| crystal | symmetry | case | lab value | functional | remark | result |
|---|---|---|---|---|---|---|
| La4BiAs2Te | P2/m, No. 10 | - | - | r2SCAN+rVV10 | - | elastic stiffness constant C11 111 GPa; elastic stiffness constant C12 33.5 GPa; elastic stiffness constant C13 48.1 GPa; elastic stiffness constant C22 111 GPa; elastic stiffness constant C23 48.3 GPa; elastic stiffness constant C33 97.7 GPa |
| RhSb/a-HfO2 | - | - | - | r2SCAN | a learned potential made the glass | separated-electrode WF 4.55 eV; unrelaxed W_sep 0.211 J/m^2 |
| NbCrN (niobium chromium nitride) | P4/nmm, No. 129 | - | a = 3.037, c = 7.391 Å (Z-phase) | r2SCAN | - | length of lattice vector a 3.008 angstrom; cell length c 7.365 angstrom |
| ZrNbAs | Pnma | - | - | r2SCAN | - | V_zz(Zr) 2.04 ×10²¹ V/m²; EFG asymmetry parameter η at the Zr site 0.96; absolute value of the nuclear quadrupole coupling constant of zirconium 8.70 MHz; highest nuclear quadrupole resonance frequency of zirconium 2.31 MHz; V_zz(Nb) -5.22 ×10²¹ V/m²; EFG asymmetry parameter η at the Nb site 0.35 |
| ScMoRh6 intermetallic | P4/mmm, No. 123 | - | - | r2SCAN | - | reflectivity at 450 nm 67 %; reflectivity at 550 nm 68 %; reflectivity at 633 nm 73 %; reflectivity at 650 nm 73 % |
| NiFe2V3(PO4)6 | P1 | - | - | HSE06 | - | magnitude of the largest Fe magnetic moment within atomic spheres 3.56 μB; magnitude of the largest Ni magnetic moment within atomic spheres 1.73 μB; magnitude of the largest V magnetic moment within atomic spheres 0.81 μB |
| X2-Lu2SiO5 | - | - | optical gap 6.6 eV (8 K) | HSE06 | - | calculated minimum direct energy gap 6.25 eV |
| K2NaNpBr8 (potassium sodium neptunium bromide) | P2/m, No. 10 | - | - | r2SCAN+rVV10 | - | volume 35.5 Å³ per atom |
| Hf3Mo2C3N2 | I4/mmm | - | - | SevenNet-0 (machine-learned potential) | without LO-TO splitting | ω_max(Γ) 527 cm-1 |
| TiNbSe4 | P2/m | -2% biaxial strain in the (001) plane | - | r2SCAN+D3(BJ) | - | volume 21.2 Å³ per atom |
| a-Y2O3 | - | Co on the Y site | - | HSE06 | this method missed its lab check; a learned potential made the glass; only 2 of 5 sites gave a value | σ[ε_vert(0→+1) − E_VBM] over sites 0.07 eV; σ[ε_vert(-1→-2) − E_VBM] over sites 0.01 eV |
| CaYCu4 intermetallic | Immm, No. 71 | - | - | r2SCAN | - | σ_abs/V for a small spherical nanoparticle in water at λ = 400–700 nm 25 μm²/μm³; σ_abs/V for a small spherical nanoparticle in water at λ = 700–1350 nm 5.0 μm²/μm³ |
| NaHg2F6 (sodium mercury fluoride) | C2/m, No. 12 | - | - | r2SCAN+rVV10 | - | magnetic moment per atom 0.00 μB/atom |
| CsNpSeS | P-3m1, No. 164 | - | - | r2SCAN+rVV10 | - | magnetic moment per atom 1.00 μB/atom |
| Li2CaPaF8 (lithium calcium protactinium fluoride) | I-4, No. 82 | - | - | r2SCAN | - | Pa 6d orbital occupancy per atom 1.1; occupied Pa 6d band center relative to the valence band maximum -7.62 eV; Pa 5f orbital occupancy per atom 1.6; occupied Pa 5f band center relative to the valence band maximum -2.51 eV; F 2p orbital occupancy per atom 5.6; occupied F 2p band center relative to the valence band maximum -6.53 eV |
| CuBSeS | I212121, No. 24 | 1/1 SL | - | B3LYP | - | median of the energy distribution of optical transitions 7.051 eV |
| NbNiRh2 intermetallic | P4/mmm, No. 123 | - | - | r2SCAN | - | V_zz(Nb) -0.74 ×10²¹ V/m²; EFG asymmetry parameter η at the Nb site 0.00; absolute value of the nuclear quadrupole coupling constant of niobium 5.71 MHz; highest nuclear quadrupole resonance frequency of niobium 0.952 MHz; V_zz(Ni) -1.30 ×10²¹ V/m²; EFG asymmetry parameter η at the Ni site 0.00 |
| LaY8Al15N24 (lanthanum yttrium aluminum nitride) | P1, No. 1 | spin-paired calculation | - | r2SCANh | - | formation energy per atom -1.61 eV/atom |
| TaFe4Ni | F-43m | - | - | r2SCAN with spin–orbit coupling | - | Ta orbital moment for magnetization along the a axis -0.049 μB; Fe orbital moment for magnetization along the a axis 0.054 μB; Ni orbital moment for magnetization along the a axis 0.091 μB |
| Rb3BO3 | P21/c, No. 14 | - | - | r2SCAN shifted to the HSE06 gap | - | refractive index at 589 nm nearly normal to the ab plane 1.61; refractive index at 589 nm for light polarized along b 1.63; 589 nm refractive index along an indicatrix axis inclined at 3° to a 1.64 |
| FrBaF3 (francium barium fluoride) | R3c, No. 161 | - | - | PET-MAD-S 1.6 (machine-learned potential) | - | lowest Γ-point phonon frequency excluding acoustic modes (imaginary reported as negative) 40.49 cm-1 |
| ordered Ge2.5Si0.5N4 | R-3m, No. 166 | - | - | r2SCAN | doubtful: two programs disagree under PBEsol | formation energy per atom -0.23 eV/atom |
| Ru2Pt3 | R-3m | - | - | r2SCAN | metallic, and in good metals electrons carry most of the heat | Pugh ratio (K/G) 2.70; compressional wave velocity 4.91 km/s; transverse sound velocity 2.44 km/s; Debye-averaged speed of sound 2.74 km/s; Debye temp. 334 K; minimum phonon thermal conductivity 0.91 W/m-K |
| Ti2SnPtTe8 (titanium tin platinum telluride) | P2/m, No. 10 | - | - | MGGAC | - | DOS within ~0.4 eV of E_F 0.396 states/eV per atom |
| Ga4GeAs2Te | I-42m | - | - | perturbation theory (r2SCAN) | - | electronic relative permittivity ε_el provided to AMSET 12.8 |
| Gd2W4O15 (gadolinium tungsten oxide) | P-1, No. 2 | - | - | r2SCAN | - | O 2p orbital occupancy per atom 4.8; occupied O 2p band center relative to the valence band maximum -2.08 eV |
| ScPt3Ge2 (scandium platinum germanide) | C2/m, No. 12 | - | - | r2SCAN | - | volume 17.0 Å³ per atom |
| ordered SrPt2Ga1.5Al0.5 | P-4m2, No. 115 | under uniaxial strain of +1% in the [001] direction | - | r2SCAN | - | DOS within ~0.2 eV of E_F 0.464 states/eV per atom; strain energy 0.155 meV/atom; uniaxial tensile stress (negative in compression) 0.624 GPa |
| ordered Ba0.25Sr0.75HP | Imm2, No. 44 | - | - | MS-PBEl | - | hole effective mass (harmonic mean over directions) 0.544 m₀ |
| Ti2WPd intermetallic | Fm-3m, No. 225 | - | - | r2SCAN | - | shear modulus of elasticity 83 GPa; Young's modulus 218 GPa |
| a-IZO (In:Zn = 85:15) | - | - | - | r2SCAN+rVV10 | a learned potential made the glass | ρ 6.68 g/cc |
| Sb3Al2P3As2 | Imm2 | - | - | LDA | - | DOS within ~0.2 eV of E_F 0.308 states/eV per atom |